First-principles data

Formula  Space group  Functional  Remark  Result  expt.
MgCrB4  P6/mmm  r2SCAN meta-GGA  -  density 3.79 g/cm³; cohesive energy 5.27 eV/atom; states at Fermi level 0.28 per eV per atom  -
Be2Nb2O5  R3m  r2SCAN meta-GGA  -  density 5.13 g/cm³; cohesive energy 6.24 eV/atom; states at Fermi level 0.248 per eV per atom  -
Sc4Sb3P  Pm-3m  PET-OMAD-S (machine-learned potential)  -  volume 23 Å³ per atom  -
Ti2CuAl  P4/mmm  PET-OMAD-S (machine-learned potential)  -  energy of formation -0.2 eV per atom  -
BaZnGaSn2  I-4m2  r2SCAN meta-GGA  -  theoretical band gap 0.0 eV  -
PrTiO2N  P2_12_12_1  r²SCAN+rVV10  4f moments left out  net moment 0.0 μB per atom  -
Cs2HfS3  Cmcm  GW (G0W0 from r²SCAN)  -  theoretical band gap 3.6 eV  -
BiSBr  Pnma  r²SCAN+D4  -  volume 31 Å³ per atom  volume 26.00 Å³/atom (diffraction)